Simulation summary

w-AlN (sheared by +2.25% between the [0001] and [11-20] axes) was studied in PBEsol, where its ε(0) equals 8.6. As measured, unstrained AlN (2H, P63mc) has a static permittivity of 8.5.
V3OF5 (C2/m) was studied in PBEsol+U, where its ε(0) equals 16.9.
Within r2SCAN, NZP-type RbZr2(PO4)3 is found to have an ε(0) of 9.6.
Al1 F1 O4 Sr3 (I4/mcm) was studied in r2SCAN, where its ε(0) equals 17.1.
Within PBEsol, C1 O3 Sr1 (R3m) is found to have an ε(0) of 8.6. In the lab, C1 O3 Sr1 (strontianite) shows a static permittivity of 8.85 (at 167 kHz).
Within PBEsol, Ga1 Se1 (Pnnm) is found to have an ε(0) of 12.7. Experiment gives Ga1 Se1 (P-6m2) a static permittivity of 9.8 (in the basal plane, infrared channel spectra).
Within PBEsol, Cs1 In1 Te1 (P3m1) (remark: doubtful) is found to have an ε(0) of 11.5.
Within PBEsol, CsLiCdO2 (C2/m) is found to have an ε(0) of 15.1.
Within LDA, delafossite CuGaO2 (R-3m) (+1.6% uniaxial strain along [0001], other dimensions held) is found to have an ε(0) of 10.6.
Within r2SCAN, O7 Sb1 Sm3 (Cmcm) is found to have an ε(0) of 33.4.
trirutile ZnTa2O6 was studied in HSE06+D3, where its ε(0) equals 35.0. Experiment gives ZnTa2O6 (Pbcn) a static permittivity of 38 (ceramic, at microwave frequency).
Within PBEsol, Cs1 K1 Li4 Rb2 Te4 (I4mm) (under biaxial strain of +0.75% in the (001) plane) is found to have an ε(0) of 8.9.
Be2 Cd1 Se4 Zn1 (Amm2) was studied in r2SCAN, where its ε(0) equals 9.1.
beta-AgAlO2 (sheared by +1.2% between the [001] and [010] axes) was studied in r2SCAN, where its ε(0) equals 8.8.
Within r2SCAN and r2SCAN+rVV10, BaGeAs2 (I-42d) is found to have an ε(0) of 18.2.
O3 Sr1 Zn2 (Immm) was studied in r2SCAN, where its ε(0) equals 21.4.